Simulation summary

- Cu₂Tl₂KF₇ (I4/mmm, tetragonal): r2SCAN+U average volume per atom 15.3 Å³ per atom
- AlPt₄Y (Cmmm, orthorhombic): r2SCAN average volume per atom 17.5 Å³ per atom
- sillenite Bi₁₂SiO₂₀: PBE average volume per atom 16.5 Å³ per atom; vs experiment: volume = 15.63 Å³/atom (diffraction)
- Pu₃TlO₉ (P1̄, triclinic): r2SCAN+U average volume per atom 17.1 Å³ per atom
- Hg₂AuAg₃O₈ (P1̄, triclinic), -2% uniaxial strain along [100]: SevenNet-0 (machine-learned potential) average volume per atom 13.7 Å³ per atom
- ordered Mg₀.₅Zn₀.₅O (P4/nmm, tetragonal), at 4.5 GPa: PET-OMAD-S (machine-learned potential) average volume per atom 9.3 Å³ per atom
- SnGe11 (C222): GFN1-xTB (tight binding) average volume per atom 24.9 Å³ per atom
- Ta₂TiGe₆ (C222, orthorhombic): PET-OMat-S (machine-learned potential) average volume per atom 16.3 Å³ per atom
- CrCuS₂ (P6₃mc, hexagonal): r2SCAN+rVV10 average volume per atom 16.2 Å³ per atom; vs experiment: CrCuS2 (R3m): volume = 16.35 Å³/atom (diffraction)
- CdMg3Se2Te2 (R3m), at 2 GPa: SevenNet-0 (machine-learned potential) average volume per atom 29.8 Å³ per atom
- ordered PbSe₀.₇₅Te₀.₂₅ (C2/m, monoclinic): r2SCAN average volume per atom 30.7 Å³ per atom
- ScGeSbSe4 (R3m), +1.6% biaxial strain in the (0001) plane: rev-vdW-DF2 average volume per atom 25.3 Å³ per atom
- Al2CTe (I-42d): LDA average volume per atom 18.0 Å³ per atom
- Y2S2Te (Immm): HSE06 average volume per atom 30.2 Å³ per atom
- Ti₆Cs₂O₁₃ (C2/m, monoclinic): r2SCAN average volume per atom 13.5 Å³ per atom
- Fe₇La₂ (R3̄m, rhombohedral): r2SCAN average volume per atom 16.5 Å³ per atom
- TaZn₂Y₂N₅ (R3̄m, rhombohedral): r2SCAN average volume per atom 12.5 Å³ per atom
- TaO₂Cl (Cmcm, orthorhombic): r2SCAN+rVV10 average volume per atom 15.8 Å³ per atom
- V3PdCu (Fmm2): r2SCAN average volume per atom 13.2 Å³ per atom
- RhSbTe (Pca2₁, orthorhombic): r2SCAN average volume per atom 22.4 Å³ per atom
- Ni₂RuCo (Pm, monoclinic): PET-OMat-S (machine-learned potential) average volume per atom 11.6 Å³ per atom
- CsRbNaAlH6 (F-43m), +1% biaxial strain in the (001) plane: r2SCAN average volume per atom 15.2 Å³ per atom
- CdCu₂GeTe₂Se₂ (C2, monoclinic): r2SCAN average volume per atom 25.8 Å³ per atom
- Sn₃Nb₁₂Sb (Fm3̄, cubic): r2SCAN average volume per atom 18.6 Å³ per atom